Computed values

compound & space group & system & theory & remark & result & measured \\
\hline
Nb$_{9}$Ni$_{4}$Si & I4/mcm & - & DFT-r2SCAN & - & ⟨q$_{Bader}$⟩(Nb) 0.54 e; ⟨q$_{Bader}$⟩(Ni) -0.93 e; ⟨q$_{Bader}$⟩(Si) -1.13 e & - \\
LiNaO$_{7}$Ti$_{3}$ & Fmmm & - & DFT-r2SCAN & - & electron effective mass m$_{n}$* (density of states) 2.3 m_e; N$_{c}$ at room temperature 8.8e+19 cm^-3; energy difference between the first and second conduction bands 0.27 eV; effective hole mass 1.6 m_e; hole density-of-states effective mass 2.4 m_e; effective density of states for holes at room temperature 9.3e+19 cm^-3 & - \\
MgNi11 & C2/m & - & DFT-r2SCAN & - & worst-axis ρ$_{0λ}$ 9.02 ×10⁻¹⁶ Ω m²; spin polarization P of the electric current 43 % & - \\
O$_{6}$Ru$_{2}$Ti & P2$_{1}$/c & - & DFT-r2SCAN & - & maximum local magnetic moment 0.92 Bohr magnetons; magnetization 0.00 T; absolute value of the spin polarization at E$_{F}$ 0.00 %; min(E$_{non}$-FM) − E$_{FM}$ -97 meV per magnetic atom & - \\
K$_{4}$Np$_{3}$Se$_{8}$Y & R$\bar{3}$m & - & r²SCAN+rVV10 & - & magnetic moment per atom 0.8 μ_B/atom & - \\
MnP-type PtGe & Pnma & - & DFT-PBEsol & - & formation energy per atom -0.5 eV atom⁻¹ & formation enthalpy = -91 kJ/mol (by direct synthesis calorimetry) \\
Ag$_{2}$Ca$_{3}$Mg & P4/mmm & - & DFT-HSE06 & - & formation energy per atom -0.2 eV atom⁻¹ & - \\
Ru$_{3}$Sc$_{2}$Zr & P$\bar{3}$m1 & - & DFT-r2SCAN & - & reflection dip wavelength λ$_{dip}$ 750 nm; reflectivity at the bottom of the spectral dip 40 % & - \\
Ca$_{2}$CoGa$_{6}$ & P$\bar{3}$m1 & - & DFT-r2SCAN & - & cell volume per atom 18 A^3/atom & - \\
Ag$_{2}$Al$_{4}$MoNb & Pmm2 & neutral point defect Va$_\text{Al}$ (site 4 of 4), 32-atom host supercell & DFT-PBEsol & - & electronic DOS in a window of about ±0.4 eV centered on the Fermi energy 0.732 states/eV per atom & - \\
Al$_{3}$CTa$_{3}$ & Fd$\bar{3}$m & - & DFT-r2SCAN & - & ε$_{2}$^inter(3 eV) 15; ε$_{2}$^inter(5 eV) 13 & - \\
CV$_{3}$ & Pmmn & - & DFT-r2SCAN & - & cell volume per atom 12 A^3/atom & - \\
BaSrHgP2 & Cmc21 & - & PBEsol+D3(BJ) & doubtful: it includes the strain energy of another functional's geometry & formation energy per atom -0.9 eV atom⁻¹ & - \\
Ti2WSn & P4/mmm & - & DFT-r2SCAN & - & density of states at the Fermi energy 0.59 per eV per atom & - \\
Al$_{6}$Si$_{5}$ & R$\bar{3}$c & uniaxially strained by -1% along [0001] & GW (G0W0 from HSE06) & - & theoretical energy band gap 1.0 eV & - \\
Ba$_{2}$Bi$_{4}$Mg$_{2}$Y & C2/m & - & r²SCAN+rVV10 & - & main component V$_{zz}$ of the EFG tensor at Mg 0.69 ×10²¹ V/m²; electric field gradient asymmetry η at the magnesium nucleus 0.22; modulus of the magnesium nuclear quadrupole coupling e²Qq/h 3.31 MHz; highest Mg NQR frequency 0.984 MHz & - \\
Nb$_{2}$PZr & Cmcm & neutral point defect Zr$_\text{Nb}$, 24-atom host supercell & HSEsol & - & electronic DOS in a window of about ±0.4 eV centered on the Fermi energy 0.395 states/eV per atom & - \\
CaNiSn$_{2}$ & Cmcm & - & DFT-r2SCAN & - & density of states at the Fermi level with spin-orbit coupling 0.33 per eV per atom & - \\
B$_{5}$KO$_{9}$Sr & P2$_{1}$/c & - & DFT-HSE06 & - & theoretical energy band gap 6.9 eV & - \\
CaAl2O4 & P63 & - & DFT-r2SCAN & signs depend on the cell's orientation & ionic contribution to the Pockels coefficient r$_{33}$ -0.79 pm/V; ionic contribution to the Pockels coefficient r$_{51}$ -0.52 pm/V; ionic contribution to the Pockels coefficient r$_{41}$ -0.37 pm/V; ionic contribution to the Pockels coefficient r$_{13}$ -0.28 pm/V & - \\
ordered Al$_{0.5}$Ga$_{0.5}$B$_{2}$ & Immm & - & MS2 & - & electronic DOS in a window of about ±0.2 eV centered on the Fermi energy 0.134 states/eV per atom & - \\
MoSSe on Mo0.25W0.75Se2 & - & - & r²SCAN+rVV10 & - & interlayer binding energy 17.5 meV/Å^2; interface spacing 3.53 Å; interfacial dipole -0.00676 eV & - \\
Na$_{12}$Rb$_{2}$Te$_{7}$ & P$\bar{6}$ & - & r²SCAN+rVV10 & - & theoretical smallest valence-to-conduction band separation at the same k-point 2.41 eV; theoretical band gap with SOC 2.27 eV & - \\
CuNiTi & Pnma & - & DFT-r2SCAN & - & average interband ε₂ between 800 and 2500 nm 18 & - \\
Al$_{3}$Ca$_{2}$GePt$_{4}$ & P$\bar{4}$m2 & - & DFT-r2SCAN & - & modulus of the germanium nuclear quadrupole coupling e²Qq/h 10.2 MHz; highest Ge NQR frequency 1.71 MHz & - \\
BBaF$_{2}$GaO$_{3}$ & P6$_{3}$/m & point defect Va$_\text{O}$, growth conditions giving the lowest defect formation energy & r²SCAN with HSE06 band edges & further charges may be stable & midgap formation energy 1.82 eV & - \\
C$_{4}$Ti$_{3}$W & R$\bar{3}$m & - & DFT-r2SCAN & - & ⟨q$_{Bader}$⟩(Ti) 1.80 e; ⟨q$_{Bader}$⟩(W) 1.75 e; ⟨q$_{Bader}$⟩(C) -1.78 e & - \\
Ga$_{2}$O$_{5}$Zn$_{2}$ & R3m & - & DFT-r2SCAN & - & one-dimensional rms displacement of Zn atoms at 0 K 0.041 Å; one-dimensional rms displacement of Ga atoms at 0 K 0.038 Å; one-dimensional rms displacement of O atoms at 0 K 0.053 Å & - \\
Pt$_{3}$Si$_{2}$ & Cmcm & - & DFT-r2SCAN & - & root-mean-square band velocity at E$_{F}$ 7.83 10⁵ m/s; ħω_p,a 7.19 eV; plasma energy along the b direction 4.77 eV; Drude plasma frequency for E ∥ c 4.34 eV & - \\
L21 FeGaNi$_{2}$ & - & - & DFT-r2SCAN & - & ε$_{2}$^inter(0.5 eV) 27; ε$_{2}$^inter(0.75 eV) 11; ε$_{2}$^inter(1 eV) 9.0; ε$_{2}$^inter(1.25 eV) 5.6; ε$_{2}$^inter(1.5 eV) 11; ε$_{2}$^inter(2 eV) 21 & - \\
PbLa2O2 & I4/mmm & - & DFT-r2SCAN & - & bulk modulus B$_{0}$ 54 GPa & - \\
Mo$_{3}$O$_{8}$Sr$_{2}$ & C2/m & - & DFT-r2SCAN & - & theoretical energy band gap 0.0 eV & - \\